{"compound": "SrPdCu2Si", "space_group": "Imm2", "method": "r²SCAN", "ħω_p (intraband, unscreened) [eV]": 4.63, "lowest of the three principal unscreened plasma energies [eV]": 3.91, "energy of the lowest plasmon mode [eV]": 12.63, "localized surface plasmon resonance quality factor −ε_1/ε_2 at 633 nm": 0.39, "solar absorptance α_s (opaque) [%]": 40, "light transmittance τ_v of a 10 nm layer [%]": 32}
{"compound": "a-In40O60", "system": "C(O), ⟨…⟩ over sites", "method": "HSE", "remark": "this method failed its lab check; a learned potential made the glass; often metastable", "(2-/1-) thermodynamic transition level above the valence band edge [eV]": 2.53, "(2-/1-) thermodynamic transition level below the conduction band edge [eV]": -0.46}
{"compound": "triclinic Li3BiO3", "space_group": "P-1", "method": "r²SCAN", "bismuth 6s occupation number per atom": 1.5, "occupied Bi 6s band center relative to the valence band maximum [eV]": -8.27, "bismuth 6p occupation number per atom": 1.7, "occupied Bi 6p band center relative to the valence band maximum [eV]": -2.99, "oxygen 2p occupation number per atom": 5.2, "occupied O 2p band center relative to the valence band maximum [eV]": -1.80}
{"compound": "Na3Ca3AlP4", "space_group": "P63mc", "system": "(21-30) surface, ending in Na (out of NaCa) over Ca, Na (out of NaAlP), P, P, Ca, Na, P, AlP (out of NaAlP), Ca (out of NaCa) and NaCa, from the bulk band edges", "method": "r²SCAN", "E_vac − E_VBM [eV]": 2.6}
{"compound": "C9H11Cl2NO2", "space_group": "C2/m", "method": "r2SCAN+rVV10", "V/N [Å3/atom]": 9}
{"compound": "tetragonal Au2AsBi", "space_group": "I-42d", "method": "HSE", "calculated band-gap energy [eV]": 0.0}
{"compound": "Au3GeBi", "space_group": "Imma", "method": "r²SCAN", "heat of formation [eV atom⁻¹]": 0.1}
{"compound": "W2RuC", "space_group": "P-3m1", "method": "r²SCAN", "mass per unit volume [g/cm3]": 15.67, "formation energy ΔE_cp relative to the most competing phases [meV per atom]": 142, "cohesive energy per atom [eV atom⁻¹]": 7.43, "DOS(E_F) [per eV per atom]": 0.49}
{"compound": "monoclinic RhPd2Sb4", "space_group": "C2/m", "method": "r²SCAN", "antimony 5p occupation number per atom": 3.2, "occupied Sb 5p band center relative to the Fermi level [eV]": -3.47}
{"compound": "tetragonal Cu3AsTe4", "space_group": "I-42m", "method": "r2SCAN+rVV10", "incompressibility [GPa]": 60}
{"compound": "beta-AgI", "space_group": "P63mc", "method": "MS2", "V/N [Å3/atom]": 35, "experiment": "volume = 34.03 Å³/atom (diffraction)"}
{"compound": "monoclinic BaFe2(SeO3)4", "space_group": "P2/c", "system": "at T = 600 K", "method": "r2SCAN+U", "frequency at which the normalised accumulated lattice thermal conductivity reaches 50% [cm⁻¹]": 49, "frequency at which the normalised accumulated lattice thermal conductivity reaches 90% [cm⁻¹]": 272}